SrNb2O6 in P-31m by HSE06 -> volume 14.4 Å³/atom; vs experiment: SrNb2O6 (P21/c): volume = 13.18 Å³/atom (diffraction)
magnesium germanide Mg2Ge in P4/nmm, No. 129 by PBEsol -> volume 20.2 Å³/atom
Li-Rh compound LiRh3 in Imm2, No. 44 by r2SCAN -> volume 13.2 Å³/atom
lutetium silver sulfide LuAgS2 in Pnma, No. 62 by HSE06 -> volume 21.9 Å³/atom